Simulation summary

Y₂RhGa (P2₁/m) | r2SCAN | modulus of elasticity in shear 16.4 GPa | elastic modulus 46.0 GPa | Poisson's coefficient ν 0.40 | ρ 6.46 g/cc | hydrostatic bulk modulus 77.8 GPa | universal anisotropy index A^U 1.8
CuAu₃Zn₂ (Cmmm) | r2SCAN | intraband plasma frequency 8.60 eV | rms Fermi velocity ⟨v_F²⟩^(1/2) 12.9 ×10⁵ m/s | interconnect figure of merit ρλ 8.80 ×10⁻¹⁶ Ω m² | lowest plasma frequency ω_p 8.52 eV | Drude plasma energy (maximum over directions) 8.66 eV | resistivity–mean free path product along the best axis 8.61 ×10⁻¹⁶ Ω m²
SrV₂As₂ (I4/mmm) | r2SCAN | Sr-site V_zz -3.64 ×10²¹ V/m² | asymmetry parameter of the electric field gradient at Sr 0.00 | Sr quadrupolar coupling constant C_Q (absolute value) 26.8 MHz | highest zero-field quadrupole resonance frequency of the Sr nuclei 4.47 MHz | V-site V_zz 1.23 ×10²¹ V/m² | asymmetry parameter of the electric field gradient at V 0.00
SrMnZnP (P4/nmm) | r2SCAN+rVV10 | elastic constant C11 99.1 GPa | elastic constant C12 21.5 GPa | elastic constant C13 23.6 GPa | elastic constant C33 89.8 GPa | elastic constant C44 6.6 GPa | elastic constant C66 27.5 GPa
Sr₃AlO₄F (I4/mcm) | r2SCAN (remark: without LO-TO splitting) | highest phonon wavenumber at q = 0 (without LO–TO splitting) 747 cm^-1
ScAlGe (P4/nmm), neutral Sc self-interstitial, 24-atom supercell, referenced to the pure elements | r2SCAN | defect formation energy 4.6 eV
ordered BaSe₀.₈S₀.₂ (Immm), Se vacancy defect, 4j, frac. coords. 0.5 0 0.3 | r2SCAN+rVV10 with HSE06 band edges (remark: further charges may be stable) | N_unpaired (q = +2) 0.00 | N_unpaired (q = +1) 1 | N_unpaired (q = 0) 0.00
Sr₃PdSn₃Ge₂ (P6̄2m) | r2SCAN | Sr 4d partial density of states at the Fermi level per eV per Sr atom 0.21 | Pd 4d partial density of states at the Fermi level per eV per Pd atom 0.33 | Sn 5s partial density of states at the Fermi level per eV per Sn atom 0.10 | Sn 5p partial density of states at the Fermi level per eV per Sn atom 0.33 | Ge 4s partial density of states at the Fermi level per eV per Ge atom 0.055 | Ge 4p partial density of states at the Fermi level per eV per Ge atom 0.33
gamma-copper(I) iodide (F4̄3m) | HSE06+D3 | atomic volume 27 Å³ per atom; vs expt.: volume = 29.08 Å³/atom (diffraction)
boron monoselenide (BSe) (R3̄m), +0.8% isotropic strain within the (0001) plane | r2SCAN+D3(BJ) | strain-induced change in total energy 1.838 meV atom⁻¹ | average in-plane stress (tensile positive) 2.315 GPa
RhGe on an InAlP₂(001) substrate | r2SCAN with HSE06 band edges (remark: this method failed a lab check: a barrier's change between two contacts on one III–V crystal; this method failed a lab check: a barrier's change between two nitrides or other such compounds on Si or Ge) | electron Schottky barrier 1.18 eV | hole Schottky barrier 1.05 eV
YOS (Cmce) | r2SCAN | Bader volume averaged over Y sites 13.1 Å^3 | Bader volume averaged over O sites 14.2 Å^3 | Bader volume averaged over S sites 22.5 Å^3
zinc blende cadmium selenide (F4̄3m) | r2SCAN and r2SCAN+rVV10 | low-frequency dielectric constant 10; vs expt.: CdSe (hexagonal, P63mc): static permittivity = 10.6 (298 K)
LiCl·H2O (Cmcm) | HSE06 | calculated direct band gap 5.62 eV
Pb3P4O13 (P-1) | r2SCAN | elastic constant C24 12.2 GPa | elastic constant C25 -0.2 GPa | elastic constant C26 -8.2 GPa | elastic constant C34 -4.4 GPa | elastic constant C35 -1.3 GPa | elastic constant C36 8.8 GPa
Ti₀.₃₇₅Hf₀.₆₂₅O₂ (P2₁/c), random solid solution | HSE06 | calculated energy gap 4.3 eV